Values from experiment

[experimental] EuAuAs (P63/mmc, 6 atoms per cell): conventional cell volume = 141.8 Å³, or 23.63 Å³ per atom
[experimental] NiH8C4N2O6 (P21/c, 42 atoms per cell, 233 K, diffraction): conventional cell volume = 440.8 Å³, or 10.49 Å³ per atom
[experimental] CsH5S2N2O6 (P212121, Z = 4, 295 K, diffraction): conventional cell volume = 812.2 Å³, or 12.69 Å³ per atom
[experimental] MgCO3 (magnesite, R-3c, hexagonal axes, 30 atoms per cell, single crystal, natural crystal): conventional cell volume = 279.1 Å³, or 9.30 Å³ per atom
[experimental] CdSe (wurtzite, P63mc, 4 atoms per cell, 298 K, X-ray diffraction): conventional cell volume = 112 Å³, or 28.00 Å³ per atom
[experimental] LiH2N (I-4, Z = 8): conventional cell volume = 260.8 Å³, or 8.15 Å³ per atom
[experimental] NbCrF6 (I4/mmm, 16 atoms per cell, 293 K, diffraction): conventional cell volume = 259.5 Å³, or 16.22 Å³ per atom
[experimental] CsCl (cubic CsCl type, Pm-3m, Z = 1, quoted experimental value): conventional cell volume = 69.93 Å³, or 34.97 Å³ per atom
[experimental] KCO2 (Pbam, 16 atoms per cell, diffraction): conventional cell volume = 229.6 Å³, or 14.35 Å³ per atom
[experimental] Be (hcp, P63/mmc, 2 atoms per cell, single crystal, 300 K, single-crystal energy-dispersive XRD): conventional cell volume = 16.24 Å³, or 8.12 Å³ per atom
[experimental] Dy2Ni2Sn (P4/mbm, Z = 2, single crystal, single-crystal X-ray diffraction): conventional cell volume = 196.9 Å³, or 19.69 Å³ per atom
[experimental] Zn8S2Be6Si6O24 (genthelvite, P-43n, 46 atoms per cell): conventional cell volume = 535.4 Å³, or 11.64 Å³ per atom